{"formula": "NiV3Hf2", "sg": "R-3m", "xc": "r2SCAN", "energy above the hull (EAH) [meV per atom]": 1, "cohesive energy per atom [eV per atom]": 5.40, "total density of states (TDOS) at EF [per eV per atom]": 0.89, "Sommerfeld parameter γ from the bare DOS at EF [mJ/(mol K²)]": 12.60, "ρ [g cm⁻³]": 10.14, "ΔHf (incl. SOC) [eV per atom]": -0.170}
{"formula": "Ni3In with 2 of 6 In atoms replaced by Zn", "xc": "r2SCAN", "volume change relative to the constituent elements [%]": -9.82, "ΔHf [eV/atom]": -0.0564, "ΔE vs. competing phases [eV/atom]": 0.060}
{"formula": "Zn3Ni12Cr", "sg": "P4/mmm", "xc": "r2SCAN", "energy above the hull (EAH) [meV per atom]": 11, "cohesive energy per atom [eV per atom]": 4.07, "total density of states (TDOS) at EF [per eV per atom]": 0.78, "Sommerfeld parameter γ from the bare DOS at EF [mJ/(mol K²)]": 29.3, "ρ [g cm⁻³]": 9.00}
{"formula": "Al6Ga2Mn", "sg": "P-62m", "case": "-2% strain applied along the [0001] axis", "xc": "PBEsol+DMFT", "Sommerfeld coefficient γ [mJ/(mol K²)]": 7.560}
{"formula": "Cs4CuAgAs2", "sg": "C2/m", "xc": "r2SCAN+rVV10", "lattice vibrational entropy at 50 K [J/(mol K)]": 105.6, "lattice vibrational entropy at 100 K [J/(mol K)]": 212.0, "lattice vibrational entropy at 200 K [J/(mol K)]": 338.4, "lattice vibrational entropy at 298 K [J/(mol K)]": 416.0, "lattice vibrational entropy at 600 K [J/(mol K)]": 553.6, "lattice vibrational entropy at 1000 K [J/(mol K)]": 655.2}
{"formula": "Al3ZnMg2", "sg": "R-3m", "xc": "r2SCAN", "energy above the hull (EAH) [meV per atom]": 24, "cohesive energy per atom [eV per atom]": 2.64, "total density of states (TDOS) at EF [per eV per atom]": 0.42, "Sommerfeld parameter γ from the bare DOS at EF [mJ/(mol K²)]": 5.94, "ρ [g cm⁻³]": 3.02}
{"formula": "La7Ir2Sn2", "sg": "Imm2", "xc": "r2SCAN", "energy above the hull (EAH) [meV per atom]": 96, "cohesive energy per atom [eV per atom]": 5.10, "total density of states (TDOS) at EF [per eV per atom]": 0.95, "Sommerfeld parameter γ from the bare DOS at EF [mJ/(mol K²)]": 24.5, "ρ [g cm⁻³]": 7.72, "ΔHf (incl. SOC) [eV per atom]": -0.701}
{"formula": "TiNi4GeO8", "sg": "F-43m", "xc": "harmonic phonons (r2SCAN+U, with PBEsol+U's Born charges)", "lattice vibrational entropy at 298 K from r²SCAN+U harmonic phonons [J/(mol K)]": 237, "vibrational heat capacity Cv at 298 K from r2SCAN+U harmonic phonons [J/(mol K)]": 262, "minimum phonon frequency over cell-doubling q-points calculated with r2SCAN+U (negative values indicate imaginary modes) [cm-1]": 115, "r2SCAN+U top-to-bottom frequency ratio of the first phonon gap (1 if gapless)": 1.27, "highest zone-centre mode frequency from r²SCAN+U, neglecting LO–TO splitting [cm-1]": 772, "r2SCAN+U most negative phonon frequency (0 if no imaginary modes) [cm-1]": 0}
{"formula": "Cu5Pd4Fe", "sg": "P4/mmm", "xc": "r2SCAN", "energy above the hull (EAH) [meV per atom]": 71, "cohesive energy per atom [eV per atom]": 4.12, "total density of states (TDOS) at EF [per eV per atom]": 0.37, "Sommerfeld parameter γ from the bare DOS at EF [mJ/(mol K²)]": 8.8, "ρ [g cm⁻³]": 10.23}
{"formula": "Rh4ScSr2Sb3", "sg": "P-4m2", "xc": "r2SCAN", "energy above the hull (EAH) [meV per atom]": 48, "cohesive energy per atom [eV per atom]": 4.57, "total density of states (TDOS) at EF [per eV per atom]": 0.47, "Sommerfeld parameter γ from the bare DOS at EF [mJ/(mol K²)]": 11.1, "ρ [g cm⁻³]": 7.63, "ΔHf (incl. SOC) [eV per atom]": -0.868}
{"formula": "MnHfSi", "sg": "I4/mmm", "xc": "r2SCAN", "energy above the hull (EAH) [meV per atom]": 61, "cohesive energy per atom [eV per atom]": 5.42, "total density of states (TDOS) at EF [per eV per atom]": 0.60, "Sommerfeld parameter γ from the bare DOS at EF [mJ/(mol K²)]": 4.23, "ρ [g cm⁻³]": 9.39, "ΔHf (incl. SOC) [eV per atom]": -0.665}
{"formula": "Hf6NbIr5", "sg": "Cmmm", "xc": "r2SCAN", "energy above the hull (EAH) [meV per atom]": 43, "cohesive energy per atom [eV per atom]": 7.55, "total density of states (TDOS) at EF [per eV per atom]": 0.50, "Sommerfeld parameter γ from the bare DOS at EF [mJ/(mol K²)]": 14.2, "ρ [g cm⁻³]": 16.74, "ΔHf (incl. SOC) [eV per atom]": -0.871}
{"formula": "GaSc4S3", "sg": "I4/mmm", "xc": "r2SCAN", "energy above the hull (EAH) [meV per atom]": 23, "cohesive energy per atom [eV per atom]": 5.23, "total density of states (TDOS) at EF [per eV per atom]": 0.25, "Sommerfeld parameter γ from the bare DOS at EF [mJ/(mol K²)]": 4.64, "ρ [g cm⁻³]": 3.87}
{"formula": "CaMg2Sb2", "sg": "C2/m", "xc": "PBEsol", "isotropically averaged linear thermal expansion coefficient (TEC) at 300 K [ppm/K]": 14.04, "overall Grueneisen parameter (T = 300 K)": 1.268, "heat capacity Cp at 300 K [J/(mol K)]": 120.10, "entropy (298.15 K) [J/(mol K)]": 180.55}
{"formula": "AgPt2Mo", "sg": "P4/mmm", "xc": "PBEsol+DMFT", "Sommerfeld coefficient γ [mJ/(mol K²)]": 6.300}
{"formula": "TiNiCuIn", "sg": "F-43m", "xc": "r2SCAN", "energy above the hull (EAH) [meV per atom]": 12, "cohesive energy per atom [eV per atom]": 4.19, "total density of states (TDOS) at EF [per eV per atom]": 0.46, "Sommerfeld parameter γ from the bare DOS at EF [mJ/(mol K²)]": 4.32, "ρ [g cm⁻³]": 8.23}
{"formula": "IrFe3", "sg": "P4/mmm", "xc": "r2SCAN", "energy above the hull (EAH) [meV per atom]": 19, "cohesive energy per atom [eV per atom]": 5.42, "total density of states (TDOS) at EF [per eV per atom]": 0.34, "Sommerfeld parameter γ from the bare DOS at EF [mJ/(mol K²)]": 3.20, "ρ [g cm⁻³]": 11.79, "ΔHf (incl. SOC) [eV per atom]": -0.143}
{"formula": "Al4IrSr", "sg": "Pmma", "xc": "r2SCAN", "energy above the hull (EAH) [meV per atom]": 13, "cohesive energy per atom [eV per atom]": 4.50, "total density of states (TDOS) at EF [per eV per atom]": 0.28, "Sommerfeld parameter γ from the bare DOS at EF [mJ/(mol K²)]": 3.96, "ρ [g cm⁻³]": 5.40, "ΔHf (incl. SOC) [eV per atom]": -0.616}
{"formula": "AlB2-type CrB2", "case": "-1.5% biaxial strain parallel to (0001)", "xc": "PBEsol+DMFT", "Sommerfeld coefficient γ [mJ/(mol K²)]": 12.894, "expt.": "CrB2 (P6/mmm): Sommerfeld coefficient 12.99 mJ/(mol K²) (at a low temperature, from the heat capacity, on a single crystal)"}
{"formula": "Mg5Te4S", "sg": "I-4m2", "xc": "r2SCAN+rVV10", "lattice vibrational entropy at 50 K [J/(mol K)]": 62, "lattice vibrational entropy at 100 K [J/(mol K)]": 141, "lattice vibrational entropy at 200 K [J/(mol K)]": 269, "lattice vibrational entropy at 298 K [J/(mol K)]": 358, "lattice vibrational entropy at 600 K [J/(mol K)]": 526, "lattice vibrational entropy at 1000 K [J/(mol K)]": 651}
{"formula": "Zn12Sc", "sg": "I4/mmm", "xc": "r2SCAN", "lattice vibrational entropy at 50 K [J/(mol K)]": 58, "lattice vibrational entropy at 100 K [J/(mol K)]": 179, "lattice vibrational entropy at 200 K [J/(mol K)]": 365, "lattice vibrational entropy at 298 K [J/(mol K)]": 486, "lattice vibrational entropy at 600 K [J/(mol K)]": 707, "lattice vibrational entropy at 1000 K [J/(mol K)]": 872}
{"formula": "stannite HgCu2SiTe4", "xc": "r2SCAN, quasi-harmonic to first order, at constant pressure, with the electrons' part, if any", "constant-pressure heat capacity Cp at 300 K computed with the r2SCAN functional [J/(mol K)]": 192.8}
{"formula": "ZnRhMg", "sg": "Imma", "xc": "r2SCAN", "energy above the hull (EAH) [meV per atom]": 8, "cohesive energy per atom [eV per atom]": 3.31, "total density of states (TDOS) at EF [per eV per atom]": 0.36, "Sommerfeld parameter γ from the bare DOS at EF [mJ/(mol K²)]": 2.55, "ρ [g cm⁻³]": 6.84}
{"formula": "CdK4P2", "sg": "R-3m", "xc": "PBEsol", "wavenumber of the lowest-lying optical phonon at the Brillouin zone centre (negative if imaginary) [cm-1]": 53.18, "isotropically averaged linear thermal expansion coefficient (TEC) at 300 K [ppm/K]": 25.98, "CTE perpendicular to c at 300 K [ppm/K]": 34.31, "linear thermal expansion coefficient parallel to the c axis at 300 K [ppm/K]": 9.318, "overall Grueneisen parameter (T = 300 K)": 1.208, "heat capacity Cp at 300 K [J/(mol K)]": 172.76}
{"formula": "AlTaO4", "sg": "P21/c", "xc": "r2SCAN", "lattice vibrational entropy at 50 K [J/(mol K)]": 5.4, "lattice vibrational entropy at 100 K [J/(mol K)]": 19.8, "lattice vibrational entropy at 200 K [J/(mol K)]": 58.8, "lattice vibrational entropy at 298 K [J/(mol K)]": 96.0, "lattice vibrational entropy at 600 K [J/(mol K)]": 181.8, "lattice vibrational entropy at 1000 K [J/(mol K)]": 253.8}
{"formula": "NbHfS4", "sg": "P2/m", "xc": "PBEsol+DMFT", "Sommerfeld coefficient γ [mJ/(mol K²)]": 6.756}
{"formula": "YScPTe", "sg": "R3m", "xc": "r2SCAN", "energy above the hull (EAH) [meV per atom]": 65, "cohesive energy per atom [eV per atom]": 5.10, "total density of states (TDOS) at EF [per eV per atom]": 0.52, "Sommerfeld parameter γ from the bare DOS at EF [mJ/(mol K²)]": 4.88, "ρ [g cm⁻³]": 5.08, "ΔHf (incl. SOC) [eV per atom]": -1.648}
{"formula": "Pu2NiCsSe4", "sg": "Cmcm", "xc": "r2SCAN+rVV10", "energy above the hull (EAH) [meV per atom]": 30, "cohesive energy per atom [eV per atom]": 4.52, "total density of states (TDOS) at EF [per eV per atom]": 0.33, "Sommerfeld parameter γ from the bare DOS at EF [mJ/(mol K²)]": 6.24, "ρ [g cm⁻³]": 7.44, "ΔHf (incl. SOC) [eV per atom]": -1.509}
{"formula": "a-B21Cu59Pd13Zr7", "xc": "r2SCAN", "remark": "a learned potential made the glass", "total density of states (TDOS) at EF [per eV per atom]": 0.34, "Sommerfeld parameter γ without mass enhancement [×10⁻⁴ k_B/K per atom]": 0.95}
{"formula": "Hg6Si2O7", "sg": "C2/m", "xc": "r2SCAN", "molar heat capacity at constant volume at 50 K [J/(mol K)]": 120, "molar heat capacity at constant volume at 100 K [J/(mol K)]": 182, "molar heat capacity at constant volume at 200 K [J/(mol K)]": 252, "molar heat capacity at constant volume at 298 K [J/(mol K)]": 292, "molar heat capacity at constant volume at 600 K [J/(mol K)]": 345, "molar heat capacity at constant volume at 1000 K [J/(mol K)]": 363}
{"formula": "Mg2BaO3", "sg": "Immm", "xc": "r2SCAN", "lattice vibrational entropy at 50 K [J/(mol K)]": 8.4, "lattice vibrational entropy at 100 K [J/(mol K)]": 29.4, "lattice vibrational entropy at 200 K [J/(mol K)]": 78.6, "lattice vibrational entropy at 298 K [J/(mol K)]": 121.8, "lattice vibrational entropy at 600 K [J/(mol K)]": 214.2, "lattice vibrational entropy at 1000 K [J/(mol K)]": 288.0}
{"formula": "WMoP2Br2", "sg": "P3m1", "xc": "PBEsol+DMFT", "Sommerfeld coefficient γ [mJ/(mol K²)]": 0.978}